DFT results

At the r2SCAN+U level, Al3Fe2Y3O12 garnet shows an E above hull of 5 meV per atom and a D_calc of 4.77 g/cm3.
According to r2SCAN, La6Al2O (Fm-3m) has a volume per atom of 28.7 Å^3/atom.
According to PBEsol, Nb2WCo5Ni4 (Pmm2) has a net spin moment of 0.01 μB per atom.
According to r2SCAN+rVV10, PtSrSb (P-6m2) has an imaginary part of the dielectric constant due to interband transitions at 0.5 eV of 0.36, an imaginary part of the dielectric constant due to interband transitions at 0.75 eV of 0.49, an imaginary part of the dielectric constant due to interband transitions at 1 eV of 5.4, an imaginary part of the dielectric constant due to interband transitions at 1.25 eV of 22, an imaginary part of the dielectric constant due to interband transitions at 1.5 eV of 13 and an imaginary part of the dielectric constant due to interband transitions at 2 eV of 5.9.
At the HSE06 level, a Br_Se center in antifluorite Na2Se (Fm-3m) shows a transition level ε(0/1+) measured from the VBM of 2.96 eV and a transition level ε(0/1+) measured down from the CBM of 0.09 eV.
According to r2SCAN+rVV10 with HSE06 band edges, BaAg2(112) (Imma) deposited on Ag2SiO3(011) (P212121) (remark: this method failed a lab check: a barrier's change between two metals on one substrate) has an electron Schottky barrier of 0.0181 eV and a hole Schottky barrier of 2.00 eV.
At the r2SCAN level, AuCr4S8 (F-43m) shows a magnetic moment on the gold atom of -0.19 μB and a magnetic moment on the chromium atom of 2.57 μB.
According to HSE06, CdO (P63/m) has a computed lowest direct bandgap of 1.48 eV and a computed energy gap including spin-orbit interaction of 1.48 eV. In the lab, CdO (Fm-3m) shows a smallest direct gap of 2.28 eV (100 K, thermoreflectance). In the lab, CdO (rocksalt, Fm-3m) shows a band gap of 0.84 eV (300 K, indirect).
At the r2SCAN level, the (001) surface of NaO3Cl (P213) (9.9 Å film) shows a surface formation energy of 0.19 J/m2.
At the r2SCAN level, Zn2Ni3Ti (P4/mmm) shows an unscreened plasma frequency of 4.38 eV, an rms Fermi velocity ⟨v_F²⟩^(1/2) of 4.40 ×10⁵ m/s, a ρ0λ product of 12.3 ×10⁻¹⁶ Ω m², a minimum plasma frequency of 4.18 eV, a maximum plasma frequency of 4.76 eV and a resistivity–mean free path product along the best axis of 12.0 ×10⁻¹⁶ Ω m².
According to r2SCAN, TlBe2BO3F2 (R32) has a Pugh's ratio B/G of 1.57, a longitudinal sound velocity of 4.83 km s⁻¹, a transverse speed of sound of 2.83 km s⁻¹, an average acoustic velocity of 3.14 km s⁻¹, a TD of 404 K and a κL,min of 1.1 W/mK.
At the optB88-vdW level, a neutral H_i center in Hf6CN (P-31c) (vs. pure elements, 32 atoms/cell) (remark: doubtful: it includes the strain energy of another functional's geometry) shows an E_f of -0.70 eV.
According to r2SCAN+U+rVV10, Co2MgCsBr8 (P-1) has a DOS at EF of 0.73 per eV per atom.
According to r2SCAN with HSE06 band edges, a Zr_Sc center in orthorhombic ScLaO3 (in the growth regime where the defect forms most readily) (remark: further charges may be stable) has a formation energy (EF = Eg/2) of -1.46 eV.
At the r2SCAN+rVV10 with HSE06 band edges level, IrF3(10-11) (R-3c) on a SrSe(100) (Fm-3m) substrate shows a valence band step from SrSe to IrF3 of -0.63 eV and a conduction band step from SrSe to IrF3 of -0.34 eV.
At the r2SCAN+rVV10 level, Hf2SSe2Te (P3m1) shows a density of states N(E) averaged over approximately EF ± 0.2 eV of 0.177 states/eV per atom.
At the r2SCAN+rVV10 level, ZnTl3Br5 (I4/mcm) shows an electric field gradient Vzz at Zn of -1.06 ×10²¹ V/m², an EFG asymmetry (Zn) of 0.00, a magnitude of the Zn quadrupole coupling constant of 3.14 MHz and a highest-frequency Zn NQR line of 0.941 MHz.
According to r2SCAN+rVV10, UH4I5 (I4) has a ΔHf of -0.47 eV per atom.
According to r2SCAN+rVV10 shifted to the HSE06 gap, AlS2H (Cmc21) has a refractive index n (λ → ∞) of 2.16, an electronic part of the relative permittivity (εel) of 4.67, a refractive index at 589 nm of 2.23, a Δn(λ → ∞) of 0.117, a birefringence at a wavelength of 589 nm of 0.131 and a V-number of 25.
According to r2SCAN+U, FeK3O3(001) surface (C2/m) (terminated by half a layer of K, with K beneath) (remark: The ionisation energy lies outside the usual range, so it may be wrong) has a change in distance of the outermost K atoms from the slab midplane on relaxation of -0.40 angstrom.
According to PBEsol, AlPd6Ba2Sb(11-20) surface (R-3m) (film 6.8 angstroms in thickness) (remark: doubtful: the cells may differ in a second way, such as a distortion that only some of them made, so their differences needn't come from the stated change) has a surface formation energy of 0.86 J/m2.
At the r2SCAN shifted to the HSE06 gap level, GdRbCs2F6 (Fm-3m) shows a direct absorption edge (α = 10 μm⁻¹) of 9.30 eV, a direct contribution to the absorption coefficient at 589 nm of 0.00 per μm and an ideal solar cell efficiency for a 0.5 μm thick absorber with direct absorption only of 0.0 %.
At the r2SCAN level, CoCu2Te3 (C2/m) shows a 5p-projected electron count per Te site in the occupied bands of 4.4 and an occupied Te 5p band center relative to the Fermi level of -3.53 eV.
According to r2SCAN+rVV10, AuBiAg2Cl6 (P1) has a 4d-projected electron count per Ag site in the occupied bands of 9.9, a mean energy of the filled silver 4d states measured from the valence band edge of -2.11 eV, a 6s-projected electron count per Bi site in the occupied bands of 2.0, a mean energy of the filled bismuth 6s states measured from the valence band edge of -9.75 eV, a 6p-projected electron count per Bi site in the occupied bands of 1.8 and a 5d-projected electron count per Au site in the occupied bands of 9.6.